{"formula": "Fe1 O4 Sb2", "sg": "P42/mbc, tetragonal", "xc": "r²SCAN+D3", "remark": "D3 may have made this false", "formation energy from the elements [eV atom⁻¹]": -1.40}
{"formula": "F4 Na1 Y1", "sg": "P4/mmm, tetragonal", "xc": "r²SCAN+SOC", "SOC-induced valence-band spin splitting [meV]": 0.00, "VB spin-splitting coefficient α [eV Å]": 0.00, "spin-splitting energy ΔE (CB) [meV]": 0.00, "k-linear conduction-band spin-splitting coefficient [eV Å]": 0.00}
{"formula": "Co1 Mn2 Sn1", "sg": "Imm2, orthorhombic", "case": "dilute Ir impurity", "xc": "r²SCAN", "remark": "it replaces Sn", "solution energy at the solubility limit [eV]": -0.33, "solute-induced volume change [Å³ per solute atom]": -7.4, "solute magnetic moment [Bohr magnetons]": 0.3}
{"formula": "Li8 Nb1 O6", "sg": "P-1, triclinic", "xc": "r²SCAN", "formation energy from the elements [eV atom⁻¹]": -2.18}
{"formula": "Sb5 Sc6 Te1", "sg": "P4/mmm, tetragonal", "xc": "r²SCAN", "net spin moment [μB per atom]": 0.00}
{"formula": "Cu4 Te4 Zr1", "sg": "I-42m, tetragonal", "case": "T = 600 K", "xc": "r²SCAN+rVV10", "percentage ratio of third-order to harmonic forces under classical thermal sampling": 27, "four-phonon percentage of the total scattering rate of heat-carrying phonons": 17, "percentage contribution of tunneling to thermal conductivity": 8}
{"formula": "Pmmn Cu3Sn(001) on I4/mmm Ba2ZrO4(001)", "xc": "r²SCAN+rVV10", "d_min (film–substrate) [Å]": 2.16, "interface dipole [eV]": 3.23}
{"formula": "S6 Sc1 Y3", "sg": "P21/m, monoclinic", "xc": "HSE", "calculated energy band gap [eV]": 1.85}
{"formula": "C1 Si2 Y6", "sg": "P21/c, monoclinic", "xc": "r²SCAN", "elastic modulus c11 [GPa]": 97.7, "elastic modulus c12 [GPa]": 40.2, "elastic modulus c13 [GPa]": 39.3, "elastic modulus c22 [GPa]": 98.9, "elastic modulus c23 [GPa]": 55.9, "elastic modulus c33 [GPa]": 104}
{"formula": "C11H8N2S", "sg": "P21, monoclinic", "xc": "r²SCAN+rVV10", "elastic modulus c46 [GPa]": 1.4}
{"formula": "Ga3AlN4", "sg": "P-43m", "case": "+2.4% biaxial strain in the (001) plane", "xc": "DD-r²SCANH", "calculated energy band gap [eV]": 3.77, "experiment": "Ga3AlN4 (alloy, P63mc): band gap = 3.95 eV (film, 106 nm, 300 K, spectroscopic ellipsometry)"}
{"formula": "Ag2 S4 Sn1 Sr1", "sg": "I222, orthorhombic", "xc": "r²SCAN+rVV10", "net spin moment [μB per atom]": 0.00}